Calculated properties

Task: estimate the the learned potential PET-MAD, at its own relaxed structure and not DFT's result for PaAg3Te4 (P-43m).
Answer: V0 (MLIP-relaxed structure) 34.84 Å³/atom, E_f (MLIP energies, MLIP-relaxed geometries) -0.357 eV per atom and ΔE_MLIP vs. competing phases (all phases MLIP-relaxed) 189 meV atom⁻¹

Q: What does HSE06 give for PaTlS3 (Pnma)?
A: The calculated min. direct gap is 2.15 eV.

Task: estimate the GGA-PBEsol result for δ-HAlO2 (Pmn21) (-1.5% biaxial strain in the (001) plane) (remark: doubtful).
Answer: harmonic average of the effective mass of holes over crystal directions 1.145 m0

Q: What does G0W0@r2SCAN give for LiK4CsSb2 (P63/mmc) (gap: G0W0, wavelength: 589, thickness: 50)?
A: The one-shot GW gap Eg to which the spectrum is adjusted is 1.60 eV.

Task: estimate the GGA-PBEsol result for NaCl-type strontium selenide (-1.2% biaxial strain in the (001) plane).
Answer: energy relative to the unstrained structure 3.889 meV atom⁻¹ and mean in-plane normal stress in the tension-positive convention -1.541 GPa

Q: What does r2SCAN+rVV10 give for Y3AsTe2Cl2 (Immm)?
A: The ρ_calc is 4.52 g/cm³ and the cohesive energy (E_coh) is 4.97 eV per atom.

Q: What does GGA-PBEsol give for NbRuSr2O6 (C2/m)?
A: The net spin moment is 0.10 μ_B/atom.

Task: estimate the r²SCAN result for lead molybdenum sulfide Chevrel phase.
Answer: ρ_calc 5.98 g/cm³, energy relative to the most stable decomposition products -14 meV atom⁻¹, cohesive energy (E_coh) 4.81 eV per atom and D(EF) 0.50 per eV per atom
Measurements on it find a density of 6.18 g/cm³ (Chevrel).

Q: What does revPBE give for fluorite-type NbH2 (Fm-3m)?
A: The volume is 7.9 Å³/atom.
In the lab, it shows a volume of 7.92 Å³/atom (diffraction).

Q: What does r²SCAN give for a (10-10) slab of 4H-silicon carbide (10.7 Å film, hydrogen-capped)?
A: The calculated minimum direct energy gap is 2.991 eV.
When bulk SiC (cubic, F-43m) is measured, the smallest direct gap is 6.0 eV (300 K).

Q: What does r²SCAN give for CrLaGe3 (P63/mmc)?
A: The calculated electronic band gap is 0.00 eV.
In the lab, it shows a band gap of 0 eV (hexagonal, metallic, no gap).

Task: estimate the GGA-PBE result for Cd4RbAs3 (R-3m) (+2% biaxial strain in the (0001) plane).
Answer: calculated electronic band gap 0.00 eV

Q: What does GGA-PBEsol give for lonsdaleite silicon (+3% biaxial strain in the (0001) plane)?
A: The calculated minimum direct energy gap is 0.433 eV.
Experiment gives unstrained Si (Fd-3m) a smallest direct gap of 3.48 eV.

Q: What does r2SCAN+rVV10 give for Rb2Mn3Te4 (Ibam)?
A: The largest site-resolved magnetic moment is 4.30 μ_B, the saturation magnetic polarisation Js is 0.00 T and the energy advantage of parallel spin alignment over the best alternative arrangement is -223 meV per magnetic atom.

Q: What does r²SCAN give for ZrFeO3F2 (C2/c)?
A: The largest site-resolved magnetic moment is 3.02 μ_B, the saturation magnetic polarisation Js is 0.00 T and the energy advantage of parallel spin alignment over the best alternative arrangement is -43 meV per magnetic atom.

Q: What does r²SCAN give for VTaN2 (P-6m2)?
A: The frequency of the lowest Γ-point optical mode (negative values denote imaginary frequencies) is 223.7 cm^-1.

Task: estimate the VASP (PBE+U) result for the Ba center in Al16Ga20N36.
Answer: Et − Ev 1.457 eV, log₁₀ of the hole capture coefficient Cp -11.3 cm³/s, DLTS T_max 737 K and radiative capture coefficient Cn 0.130 10⁻¹³ cm³/s

Q: What does GGA-PBEsol give for ordered Rb0.75Li0.25I (Pm-3m)?
A: The mean high-frequency relative permittivity is 3.055, the orientationally averaged refractive index in the long-wavelength limit is 1.748 and the birefringence Δn (ne − no) is 0.000.

Task: estimate the r2SCAN+rVV10 result for stannite-type HgCu2GeS4.
Answer: formation enthalpy -0.38 eV per atom

Q: What does r2SCAN, from the Fermi surface give for niobium tin carbide MAX phase (P63/mmc)?
A: The average Drude plasma frequency is 5.42 eV.

Q: What does r²SCAN give for lithium zinc arsenide (LiZnAs) (Pnma)?
A: The ρ_calc is 4.81 g/cm³, the energy relative to the most stable decomposition products is 50 meV atom⁻¹ and the cohesive energy (E_coh) is 2.54 eV per atom.
Experimentally, LiZnAs (zincblende, F-43m) has a density of 4.58 g/cm³.

Q: What does r²SCAN give for Nb3N5 (C2/m)?
A: The ρ_calc is 5.58 g/cm³, the energy relative to the most stable decomposition products is 70 meV atom⁻¹ and the cohesive energy (E_coh) is 6.41 eV per atom.

Q: What does r²SCAN give for TiBe2B2 (P-3m1)?
A: The logarithmic average phonon frequency ω_log is 45.4 meV, the clean-limit London penetration depth (r2SCAN) is 35 nm, the clean-limit coherence length (r2SCAN) is 89 nm, the relative spread of the superconducting gap Δk across the Fermi surface in r2SCAN is 13 % and the electron–phonon coupling constant times mean square phonon energy in r2SCAN is 1673 meV².

Q: What does GGA-PBEsol give for Be2PtRu (Fm-3m)?
A: The room-temperature resistivity is 8.4 uOhm cm.

Q: What does Boltzmann equation in r2SCAN give for Pb2LuSbO6 (C2/c) (temperature: 300)?
A: The directionally averaged lattice thermal conductivity κL at 300 K from the r2SCAN phonon BTE is 1.30 W/m·K.

Q: What does r2SCANh give for barium zirconium borate (BaZr(BO3)2) (R-3)?
A: The volume is 13.1 Å³/atom.
Experimentally, BaZr(BO3)2 (R3c) has a volume of 13.07 Å³/atom (diffraction).

Task: estimate the r2SCAN+rVV10 result for Eu2PO3N (P-1).
Answer: ρ_calc 6.85 g/cm³, energy relative to the most stable decomposition products 73 meV atom⁻¹ and cohesive energy (E_coh) 5.68 eV per atom

Task: estimate the GGA-PBE result for PrCsSe2 (R-3m) (remark: 4f levels left out).
Answer: calculated min. direct gap 2.29 eV

Task: estimate the GW (G0W0@PBE) result for RbO3Br (R3m).
Answer: calculated electronic band gap 6.36 eV

Task: estimate the GGA-PBEsol result for MoHfC (P3m1).
Answer: room-temperature resistivity 113.1 uOhm cm

Task: estimate the GGA-PBEsol result for Cu5Ca (P6/mmm).
Answer: ρλ figure of merit for c-axis transport 6.635 10⁻¹⁶ Ω m²

Q: What does PBEsol, from the optical spectrum give for AlGaCa (P-6m2) (wavelength: 300, thickness: 10)?
A: The intraband plasma frequency is 5.66 eV.